DFT results

With r2SCAN, we obtain for rhombohedral C2InKN4 (space group #166) a magnetic moment of 0.00 μB/atom. As measured, Fe3O4 (Fd-3m) has a volume of 10.57 Å³/atom (diffraction). Calculations on orthorhombic Fe3O4 (iron(II,III) oxide) (space group #51) with PBE+U yield a volume of 11.4 Å³/atom. Calculations on orthorhombic BrI3Nb (space group #36) with r²SCAN+D4 yield a volume of 35.7 Å³/atom. Calculations on monoclinic LiLu2O6Ru (space group #14) with r2SCAN yield a magnetic moment of 0.00 μB/atom. Calculations on tetragonal CdCs2Cu3Se4 (space group #132) with r2SCAN yield a formation energy of -0.72 eV/atom. With r²SCAN+rVV10, we obtain for trigonal I2PZr2 (space group #164) a volume of 26.6 Å³/atom. With PBEsol, we obtain for CaGeN2 (space group Pna21) a density of 4.34 g/cm³. Calculations on trigonal KNi2S3 (space group #164) with r²SCAN, of the electrons alone yield a refractive index of 3.258. With r²SCAN+rVV10, we obtain for orthorhombic La2MoO6 (space group #68) a density of 5.85 g/cm³, an energy above competing phases of -51 meV/atom and a cohesive energy of 6.73 eV/atom. Calculations on trigonal Al3N2P (space group #156) with PET-MAD-S 1.6 (machine-learned potential) (remark: without LO-TO splitting) yield a highest zone-center phonon of 750 cm-1. As measured, SnS2 (P-3m1) has a smallest direct gap of 2.88 eV (CdI2 type (C6), direct transition, optical absorption). With GW (G₀W₀@PBE), we obtain for 1T-tin disulfide a calculated smallest direct gap of 2.461 eV. With r²SCAN+rVV10, we obtain for orthorhombic F7LiV2 (space group #20) a largest atomic moment of 1.57 μB and a magnetisation of 0.43 T. With LDA, we obtain for W3MoS2O6 (space group Cm) a hole mass (harmonic mean over directions) of 0.604 m_e. With AM05, we obtain for cubic perovskite SrNbO3 (space group Pm-3m) (remark: doubtful: it includes the strain energy of another functional's geometry) a formation energy of -2.82 eV/atom. With HSEsol, we obtain for tetragonal Ag2WS4 (silver tungsten sulfide) (space group #121) a magnetic moment of 0.00 μB/atom. Measurements on KN3 (I4/mcm) find a volume of 16.62 Å³/atom (diffraction). With SevenNet-l3i5+D3(BJ) (machine-learned potential), we obtain for rhombohedral KN3 (potassium azide) (space group #166) a volume of 20.7 Å³/atom.